First-principles data

[HSE06] AlPt4La2Si3 in C222, no. 21, In substitutional on Si (InSi) (4-fold site), sublattice concentration 1/9: substitutional energy = 0.7 eV
[r2SCAN] GaCoGe in P4/nmm, no. 129: mean ε2 over 800–2500 nm (interband only, no Drude term) = 15
[r2SCAN] Pd6Ca2SiB in R-3m, no. 166: mean ε2 over 800–2500 nm (interband only, no Drude term) = 31
[QSGW] orthorhombic GaLaO3 in Pnma, no. 62, geometry optimized with r2SCAN: calculated band-gap energy = 7.1 eV [lab value: band gap 4.4 eV (orthorhombic perovskite)]
[r2SCAN] Y4TeSeS2 in P2/m, no. 10: density of states at the Fermi energy = 0.30 per eV per atom
[r2SCAN] MgCaGe in Pnma, no. 62: calculated band-gap energy = 0.2 eV
[r2SCAN+rVV10] C9H11IO3 in P-1, no. 2: effective hole mass along a direction 20° from the a axis = 2.4 m_e, m_h* at 21° from [110] = 4.2 m_e, m_h at 11° to the (001) plane normal = 15 m_e
[HISS] Hg2BeTe3 in Cmc21, no. 36: orientationally averaged effective hole mass (harmonic average) = 0.221 m_e
[r2SCAN+rVV10] AlGaIr4Ni2 in P4/mmm, no. 123 (remark: doubtful; without LO-TO splitting): ω_max(Γ) = 351 1/cm
[MACE-MPA-0 (machine-learned potential)] HfZrTiNi4As3P in Pm, +2% biaxial strain in the (001) plane: atomic volume = 16 Å3/atom
[r2SCAN] LT-CoLiO2, temperature: 300: maximum directional lattice thermal conductivity at room temperature from the Boltzmann transport equation with r2SCAN = 17.36 W m-1 K-1, κ_L (avg., isotopically pure, 300 K, r2SCAN-BTE) = 17.49 W m-1 K-1, four-phonon contribution to the total scattering rate of heat-carrying phonons at room temperature (BTE, r2SCAN) = 8.0 %, phonon mean free path at which the normalized cumulative κ_L reaches 0.5 (BTE with r2SCAN, T = 300 K) = 52.5 nm, r2SCAN phonon thermal conductivity in the a direction at room temperature from Boltzmann transport theory = 17.36 W m-1 K-1, lattice thermal cond. κ_latt ∥ b (T = 300 K, r2SCAN, Boltzmann eq.) = 17.36 W m-1 K-1 [lab value: CoLiO2 (R-3m): thermal conductivity 4 W/(m K) (polycrystal, 280 K, steady-state)]
[r2SCAN with HSE06 band edges] RuFeTiSi in F-43m, no. 216, Si vacancy defect (VSi), at the defect's most favorable μ limit (remark: further charges may be stable): formation energy in the -4 charge state with the Fermi level at the valence band maximum = 5.59 eV
[r2SCAN+rVV10] Dy2KCl7 in P21/c, no. 14, absolute temperature 300 K: ω at 50% κ_ph accumulation (100 nm grains) = 32 1/cm, ω at 90% κ_ph accumulation (100 nm grains) = 120 1/cm
[r2SCAN] TiZr2O6 in P42/mnm, no. 136: root mean square displacement (RMSD) of oxygen atoms along a single axis at 0 K = 5.5 pm, root mean square displacement (RMSD) of oxygen atoms along a single axis at room temperature = 7.6 pm, root mean square displacement (RMSD) of titanium atoms along a single axis at 0 K = 4.1 pm, root mean square displacement (RMSD) of titanium atoms along a single axis at room temperature = 7.1 pm, root mean square displacement (RMSD) of zirconium atoms along a single axis at 0 K = 3.5 pm, root mean square displacement (RMSD) of zirconium atoms along a single axis at room temperature = 6.9 pm
[r2SCAN+rVV10] Si0.59Mg0.28Zr0.08Y0.05O1.34N0.237 glass (remark: a learned potential made the glass; this method failed its lab check; its conductivities tend to be low): κ_AF at 600 K = 1.16 W m-1 K-1
[PET-OMat-S (machine-learned potential)] Be3MgGe4P8 in C2, no. 5, -2.25% isotropic strain within the (001) plane: atomic volume = 18 Å3/atom